Task: estimate the TASK result for Li2HgS2 [I4/mmm].
Answer: calculated VBM–CBM gap 3.89 eV

Task: estimate the rSCAN result for antifluorite Rb2S [Fm-3m] (+1.5% uniaxial strain along [001]).
Answer: calculated smallest valence-to-conduction band gap at the same k-point 2.572 eV

Q: What does PBE give for Os(0001) with a lattice strain of +1% (25 °C, 1000 Pa) (remark: counted from water less hydrogen)?
A: The ΔE(O*) is -0.13 eV.

Task: estimate the PET-OMAD-S (machine-learned potential) result for niobium phosphide [I4₁md, #109].
Answer: atomic volume 15.6 A^3/atom

Q: What does PBE give for PtPd₃GeSi₃ [Pm, #6]?
A: The density of electronic states g(E) within roughly 0.4 eV on either side of the Fermi level is 0.265 states/eV per atom.

Q: What does PBE give for ordered Cd₀.₅Hg₀.₅S [P4̄m2, #115]?
A: The arithmetic mean of the Voigt and Reuss shear moduli is 16.60 GPa, the polycrystalline Young's modulus (Hill) is 45.05 GPa, the elastic stiffness constant C11 is 80.69 GPa, the elastic stiffness constant C12 is 30.71 GPa and the elastic stiffness constant C13 is 46.29 GPa.

Task: estimate the rev-vdW-DF2 result for bcc lithium metal (+0.8% biaxial strain in the (001) plane).
Answer: density of electronic states g(E) within roughly 0.2 eV on either side of the Fermi level 0.481 states/eV per atom, Fermi-surface average of vF 8.350 10⁵ m/s, direction-averaged Drude plasma frequency 6.712 eV, free-carrier plasma energy in the ab plane 6.698 eV, ωp ∥ c 6.741 eV and ⟨ρλ⟩ (orientational average) 9.419 10⁻¹⁶ Ω m²
Experimentally, unstrained Li (Im-3m) has a plasma energy of 6.4 eV (by fitting optical data).

Q: What does GW (G0W0 from PBE) give for brucite MgH₂O₂ [P3̄m1, #164] (-1% uniaxial strain along [11-20])?
A: The calculated smallest valence-to-conduction band gap at the same k-point is 7.479 eV.

Task: estimate the r2SCAN result for indium fluoride [R3̄c, #167].
Answer: net magnetic moment μ 0.00 Bohr magnetons per atom

Task: estimate the PBE+D3(BJ) result for a sheet of indium monoselenide.
Answer: calculated VBM–CBM gap 1.64 eV

Q: What does r²SCAN+rVV10 give for Zn₂HgCl₆ [C2, #5]?
A: The calculated min. direct gap is 3.10 eV.

Q: What does PBEsol give for TiSiC₂ [P3m1, #156] (remark: without LO-TO splitting)?
A: The top zone-centre optical mode is 721 cm⁻¹.

Q: What does r²SCAN+rVV10 give for MgDy₂O₂Cl₄ [R3̄m, #166]?
A: The atomic volume is 20.2 A^3/atom.

Task: estimate the G0W0 with the Bethe-Salpeter equation (from r²SCAN) result for MoCsAsO₆ [Ima2, #46].
Answer: calculated G0W0+BSE optical gap 3.22 eV, lowest direct excitonic transition energy from G₀W₀ and the Bethe–Salpeter equation 3.22 eV and calculated excitonic binding energy entering the optical bandgap 0.58 eV

Q: What does r2SCAN give for double perovskite MgBa₂TeO₆?
A: The net magnetic moment μ is 0.00 Bohr magnetons per atom.

Q: What does PBEsol give for AlMgSi [P4/nmm, #129] (on the lattice of NaAlSi)?
A: The mean nearest-neighbour (NN) spacing is 2.775 Å and the mean Mg-site bond distance (CN = 13) is 3.289 Å.

Q: What does mBJ give for SnC₃O₈ [C2, #5] (remark: doubtful)?
A: The hole effective mass (harmonic mean over directions) is 2.961 m0.

Q: What does r²SCAN+rVV10 give for Cr₂NiSe₂S₂ [C2/m, #12]?
A: The mass per unit volume is 5.30 g/cm³, the decomposition energy (negative if stable) is 18 meV/atom and the cohesive energy is 4.21 eV per atom.

Q: What does PET-MAD-S 1.6 (machine-learned potential) give for a sheet of ordered Sn₀.₅Ge₀.₅F₂ [P2₁, #4] (2 layers) (remark: doubtful: it includes the strain energy of another functional's geometry)?
A: The cleaving energy is 0.18 J/m2.

Q: What does r²SCAN+rVV10 give for CuAgO₂ [C2/m, #12]?
A: The mass per unit volume is 7.28 g/cm³, the decomposition energy (negative if stable) is 32 meV/atom, the cohesive energy is 3.77 eV per atom and the electronic density of states at the Fermi level N(EF) is 0.15 per eV per atom.

Q: What does r2SCAN give for sodium zinc fluoride [R3c, #161]?
A: The mass per unit volume is 4.05 g/cm³, the decomposition energy (negative if stable) is 11 meV/atom and the cohesive energy is 3.80 eV per atom.

Q: What does r²SCAN+U give for MnMg₃O₄ [R3̄m, #166]?
A: The maximum magnetic moment on an individual atom is 4.22 μ_B, the net magnetization is 0.00 T and the energy gain of the FM state over the most stable alternative spin configuration is -52 meV per magnetic atom.

Q: What does PBE give for zinc orthotitanate [Imma, #74]?
A: The G is 59 GPa and the Young's modulus is 157 GPa.

Q: What does r²SCAN with spin-orbit coupling, self-consistent give for WScF₆ [P4/m, #83]?
A: The magnetic anisotropy constant K (r²SCAN, self-consistent) is 0.51 MJ/m³ and the magnetocrystalline anisotropy energy per magnetic site in r2SCAN with self-consistent spin-orbit coupling is 0.418 meV.

Q: What does PBEsol+D3(BJ) give for zinc-blende mercury telluride?
A: The formation enthalpy is -0.08 eV per atom.
Experiment gives it a formation enthalpy of -33.9 kJ/mol (298 K).

Task: estimate the GW (G0W0 from PBE) result for ordered W₀.₅Mo₀.₅Te₂ [P6̄m2, #187] (+1.6% uniaxial strain along [1-100]) (remark: doubtful).
Answer: calculated VBM–CBM gap 1.48 eV

Q: What does r²SCAN+D4 give for Cu₂O₂S [I4̄, #82]?
A: The formation enthalpy is -0.72 eV per atom.

Q: What does r2SCAN give for IrYLu₂ [Pnma, #62]?
A: The net magnetic moment μ is 0.00 Bohr magnetons per atom.

Task: estimate the r²SCAN+rVV10 result for alpha-chromium tetrafluoride.
Answer: net magnetization 0.00 T and energy gain of the FM state over the most stable alternative spin configuration -17 meV per magnetic atom

Task: estimate the r²SCANh result for ordered Mg₀.₅Cd₀.₅S [I4̄2d, #122].
Answer: calculated min. direct gap 3.31 eV, mass per unit volume 3.49 g/cm³ and decomposition energy (negative if stable) 16 meV/atom

Task: estimate the PET-OMat-S (machine-learned potential) result for lithium zirconium nitride [P3̄m1, #164] (-1% uniaxial strain along [11-20]).
Answer: lattice thermal conductivity at 300 K, averaged over x, y and z 10.89 W m-1 K-1, lattice thermal conductivity κ⊥ (normal to c) at 300 K 13.46 W m-1 K-1, c-axis κ_lat at 300 K 5.767 W m-1 K-1 and average lattice thermal conductivity of the isotopically pure crystal at 300 K 11.16 W m-1 K-1

Task: estimate the DD-r²SCANH with spin-orbit coupling result for germanium diselenide [Fdd2, #43].
Answer: minimum direct energy gap less the fundamental gap with the dielectric-dependent hybrid DD-r²SCANH 0.01 eV